DFT results

Q: What does r2SCAN+rVV10 give for C3H9Cl2CuNO2 (No. 14)?
A: The on-site magnetic moment m_Cu is 0.65 Bohr magnetons.

Task: estimate the r2SCAN+U result for nickel tantalate (NiTa2O6) (No. 60).
Answer: on-site magnetic moment m_Ni 1.71 Bohr magnetons
When NiTa2O6 (P42/mnm) is measured, the ordered moment is 1.93 μB (for Ni, at 2 K, by neutron diffraction, on a powder).

Task: estimate the r2SCAN result for ZrTiIr2 (No. 123).
Answer: on-site magnetic moment m_Zr 0.09 Bohr magnetons

Q: What does r2SCAN+U give for BaMgTiF7 (No. 14)?
A: The on-site magnetic moment m_Ti is 0.69 Bohr magnetons.

Task: estimate the r2SCAN+rVV10 result for C16H20CuMo6N6O22 (No. 2).
Answer: on-site magnetic moment m_Cu 0.73 Bohr magnetons

Task: estimate the r2SCAN result for ScNi7 (No. 187).
Answer: on-site magnetic moment m_Sc -0.13 Bohr magnetons

Q: What does r2SCAN give for La4SnGeO (No. 63)?
A: The on-site magnetic moment m_Sn is -0.04 Bohr magnetons and the on-site magnetic moment m_Ge is -0.04 Bohr magnetons.

Task: estimate the r2SCAN+rVV10 result for Ti3VTe6 (R-3).
Answer: on-site magnetic moment m_V 2.35 Bohr magnetons and on-site magnetic moment m_Te -0.08 Bohr magnetons

Q: What does r2SCAN+rVV10 give for Cs2TlCu2Cl6 (No. 12)?
A: The on-site magnetic moment m_Cu is 0.32 Bohr magnetons.

Q: What does r2SCAN give for MnFe6Ga (No. 187)?
A: The on-site magnetic moment m_Mn is -3.91 Bohr magnetons and the on-site magnetic moment m_Ga is -0.16 Bohr magnetons.

Task: estimate the r2SCAN result for La10Sn3Sb3 (No. 189).
Answer: on-site magnetic moment m_Sn -0.07 Bohr magnetons and on-site magnetic moment m_Sb -0.05 Bohr magnetons

Q: What does r2SCAN give for MnNi4Cu (No. 11)?
A: The on-site magnetic moment m_Mn is 3.58 Bohr magnetons and the on-site magnetic moment m_Cu is 0.06 Bohr magnetons.

Q: What does r2SCAN give for AgCu3F9 (P21/m)?
A: The on-site magnetic moment m_Ag is 0.12 Bohr magnetons.

Q: What does r2SCAN give for ZrCo2Al5 (No. 139)?
A: The on-site magnetic moment m_Co is 0.28 Bohr magnetons.

Task: estimate the r2SCAN result for Ba4InGa3 (No. 25).
Answer: on-site magnetic moment m_In 0.07 Bohr magnetons

Task: estimate the r2SCAN result for thiospinel CuTi2S4 (Fd-3m).
Answer: on-site magnetic moment m_Ti 0.31 Bohr magnetons

Q: What does r2SCAN give for Ba2YZrO6 (No. 225)?
A: The on-site magnetic moment m_O is 0.17 Bohr magnetons.

Q: What does r2SCAN give for HfZrCoCu (F-43m)?
A: The on-site magnetic moment m_Hf is -0.24 Bohr magnetons, the on-site magnetic moment m_Zr is -0.28 Bohr magnetons, the on-site magnetic moment m_Co is 1.53 Bohr magnetons and the on-site magnetic moment m_Cu is -0.07 Bohr magnetons.

Q: What does r2SCAN give for Ni8PdPt6 (No. 12)?
A: The on-site magnetic moment m_Pd is 0.25 Bohr magnetons.

Q: What does r2SCAN+U give for LaMn2CmO6 (No. 26)?
A: The on-site magnetic moment m_Mn is 3.35 Bohr magnetons and the Cm local moment m_Cm is -6.40 Bohr magnetons.

Task: estimate the r2SCAN result for TiCr5Ga2 (No. 115).
Answer: on-site magnetic moment m_Ti -0.78 Bohr magnetons and on-site magnetic moment m_Ga -0.04 Bohr magnetons

Q: What does r2SCAN give for CaBiOsO6 (No. 163)?
A: The on-site magnetic moment m_Os is 0.53 Bohr magnetons.

Q: What does r2SCAN+rVV10 give for CmAt2 (No. 160)?
A: The Cm local moment m_Cm is 7.27 Bohr magnetons.

Task: estimate the r2SCAN+U result for TlAg2UCl8 (No. 2).
Answer: on-site magnetic moment m_U 1.14 Bohr magnetons